Simulation summary

With r2SCAN, we obtain for YMg6Al (Amm2) (remark: elastically unstable) a theoretical density of 2.36 g/cm³.
Calculations on the gadolinium scandium oxide Gd<sub>3</sub>ScO (Pm-3m) ((001) in-plane biaxial strain of +2.4%, no out-of-plane cell relaxation) with PBEsol+SOC (remark: not the ground state) yield a net magnetization of 4.32 μB/atom.
With r2SCAN+rVV10 with HSE06 band edges, we obtain for Cu-site vanadium in copper mercury aluminum selenide CuHg<sub>2</sub>AlSe<sub>4</sub> (I-4) (in the growth environment that most promotes this defect) (remark: further charges may be stable) a formation energy for E<sub>F</sub> in the middle of the band gap of 1.14 eV.
Calculations on the barium iron arsenide Ba<sub>2</sub>FeAs<sub>2</sub> (Ibam) with r2SCAN+rVV10 yield a main component V<sub>zz</sub> of the EFG tensor at As of -1.07 ×10²¹ V/m², an electric field gradient asymmetry η at the arsenic nucleus of 0.55, an absolute value of eQV_zz/h at the arsenic nucleus of 8.05 MHz and a position of the highest-frequency peak in the arsenic NQR spectrum of 4.23 MHz.
With r2SCAN+rVV10, we obtain for YGdH<sub>2</sub>Br<sub>4</sub> (P-6m2) an average Bader charge of Gd of 1.90 e, an average Bader charge of Y of 2.01 e, an average Bader charge of H of -0.63 e and an average Bader charge of Br of -0.67 e.
With PET-OMAD-S (machine-learned potential), we obtain for the scandium indium yttrium nitride Sc<sub>3</sub>InYN<sub>5</sub> (R3m) a formation energy from the elements of -1.56 eV atom⁻¹.
With LDA, we obtain for SrO2 (Cmcm) a volume per atom of 16.3 Å3/atom. In experiments on SrO2 (I4/mmm), the volume is 13.76 Å³/atom (diffraction).
With r2SCAN, we obtain for Hf2TiPt4Sb4 (I-42m) (at 600 K) a lattice thermal conductivity along the a axis within a single 100 nm grain of 3.2 W/m·K, a phonon thermal conductivity in the b direction inside one 100 nm grain of 3.2 W/m·K and a κ<sub>L</sub> along c in a single 100 nm grain of 2.5 W/m·K.
With r2SCAN with HSE06 band edges, we obtain for the H<sub>i</sub> defect in monoclinic fergusonite lutetium niobate a ZPL position for hole capture by a center of charge -1 of 3.77 eV, a lattice relaxation energy for hole capture by the -1 charge state of 2.38 eV, an E<sub>em</sub> (radiative h⁺ capture, initial charge -1) of 1.39 eV and a full width at half maximum of the emission band at 300 K for hole capture at charge -1 of 0.93 eV.
With r2SCAN, we obtain for Ni5InAl2 (I4/mmm) a net magnetization of 0.00 μB/atom.
Calculations on AlTaO<sub>4</sub> (aluminum tantalate) (Cmmm) with r2SCAN yield an Al 3p orbital occupancy per atom of 0.6, a band center ε_3p − E<sub>VBM</sub> of occupied Al states of -4.30 eV, a Ta 5d orbital occupancy per atom of 2.3, a band center ε_5d − E<sub>VBM</sub> of occupied Ta states of -4.54 eV, an O 2p orbital occupancy per atom of 5.0 and a band center ε_2p − E<sub>VBM</sub> of occupied O states of -3.07 eV.
Calculations on CaCo(CO3)2 (R-3) with HSE06 yield a calculated minimum direct band gap of 4.76 eV.